Computed values

Crystal & Space group & Functional & Remark & Bulk modulus [GPa] & observed \\
\hline
PdF2-type cobaltous fluoride & - & r2SCAN+U & - & 128 & CoF2 (P42/mnm): bulk modulus 108.7 GPa \\
TaW2MoSi8 & Pmmm, No. 47 & DFT (PBEsol) & - & 219 & - \\
ZrCo & Cmcm & r2SCAN+rVV10 & - & 132 & ZrCo (Pm-3m): bulk modulus 140 GPa (polycrystal, 296 K, ultrasonic) \\
platinic oxide (PtO2) & Pa-3, No. 205 & r2SCAN meta-GGA & - & 289 & bulk modulus 314 GPa \\
LiMgCoPb & F-43m, No. 216 & MACE-MPA-0 (machine-learned potential) & - & 57 & - \\
Ba2AgAs & Fm-3m, No. 225 & BEEF-vdW & - & 30 & - \\
Ti12In3Ga & P4/mmm, No. 123 & r2SCAN meta-GGA & - & 102 & - \\
Mo12NiSi3 & Pmmm, No. 47 & r2SCAN meta-GGA & - & 265 & - \\
BaZn3V2O8(OH)2 & R-3m & r2SCAN meta-GGA & - & 101 & - \\
MnGeSe3 & P21/m, No. 11 & r2SCAN+rVV10 & - & 38 & - \\
NbZrSTe3 & P3m1, No. 156 & r2SCAN+rVV10 & - & 32 & - \\
lithium gallium disulfide (LiGaS2) & I-42d, No. 122 & rev-vdW-DF2 & - & 45 & - \\
Ca3PtSn5 & P-62m, No. 189 & r2SCAN meta-GGA & - & 54 & - \\
SrPdGeN & P4/nmm, No. 129 & r2SCAN meta-GGA & - & 101 & - \\
VCrMnGe & F-43m, No. 216 & r2SCAN meta-GGA & - & 190 & - \\
zinc iron oxide (ZnFe2O4) & Imma, No. 74 & HSE06 hybrid DFT & - & 194 & ZnFe2O4 (spinel, Fd-3m): bulk modulus 180 GPa (298 K, isothermal, second-order Birch-Murnaghan fit, high-pressure X-ray diffraction) \\
Sc6In2BO & Fm-3m & r2SCAN meta-GGA & - & 94 & - \\
Ba2Sr2MnFeTa2O12 & C2/m, No. 12 & r2SCAN meta-GGA & - & 161 & - \\
Mg4Rh7Sb6 & Im-3m, No. 229 & r2SCAN meta-GGA & - & 130 & - \\
BiGeTe3 & P-31m, No. 162 & r2SCAN+rVV10 & - & 24 & - \\
gallium sesquioxide (Ga2O3) & P63/mmc, No. 194 & DFT (PBEsol) & - & 203 & Ga2O3 (β, C2/m): bulk modulus 185 GPa (Voigt average from measured single-crystal stiffnesses) \\
CoNi3Si4 & Pm, No. 6 & r2SCAN meta-GGA & - & 190 & - \\
MgMnBi2S4Br2 & C2/m, No. 12 & PET-OMat-S (machine-learned potential) & not the ground state & 34 & - \\
hexagonal lanthanum tribromide & - & r2SCAN+rVV10 & - & 33 & - \\
tetragonal terbium(III) phosphate & - & MS2, Reuss's bound, as under hydrostatic pressure & - & 144 & - \\
AgMg2GaTe4 & Pmn21 & r2SCAN meta-GGA & - & 41 & - \\
Sc4RhPt2 & R-3m & r2SCAN meta-GGA & - & 122 & - \\
La6PdSn2 & P-62m, No. 189 & r2SCAN meta-GGA & - & 46 & - \\
Sc(BF4)3 & P63/m, No. 176 & r2SCAN meta-GGA & - & 32 & - \\
Ir5Si & Cmmm, No. 65 & r2SCAN meta-GGA & - & 343 & - \\
MnTi3Se6 & R-3, No. 148 & r2SCAN meta-GGA & - & 51 & - \\
HfTi5N5 & C2/m, No. 12 & r2SCAN meta-GGA & - & 248 & - \\